First-principles data

When UVC2 [Pnma] is calculated with GGA-PBEsol, the lattice constant a is 5.517 Å, the cell parameter along the b axis is 3.139 Å, the lattice constant c is 10.69 Å, the mass per unit volume is 11.23 g/cc, the nearest-neighbor distance averaged over all atoms is 2.134 Å and the minimum atomic pair distance r_min is 2.042 Å. In the lab, it shows a = 5.523, b = 3.25, c = 10.714 Å (on the paper's own axes).
We ran r²SCAN on tetragonal NaLiCuPS4 [I-4] ((001) biaxial strain, ε = -0.8%) and found that its lattice constant a is 5.953 Å, its lattice constant c is 8.830 Å, its mass per unit volume is 2.682 g/cc, its nearest-neighbor distance averaged over all atoms is 2.230 Å, its shortest Li–X distance (X in the first shell) is 2.460 Å and its longest Li–X distance (X = first-shell neighbor) is 2.460 Å.
When Ti3Mn8Ga [P3m1] is calculated with r²SCAN, the lattice constant a is 4.678 Å and the lattice constant c is 7.715 Å.
When BaSrAl4O8 [P-31m] is calculated with r²SCAN, the lattice constant a is 5.269 Å, the lattice constant c is 7.903 Å, the mass per unit volume is 4.027 g/cc, the nearest-neighbor distance averaged over all atoms is 1.899 Å and the mean nearest-neighbour (NN) distance of aluminum for a coordination number of 4 is 1.759 Å.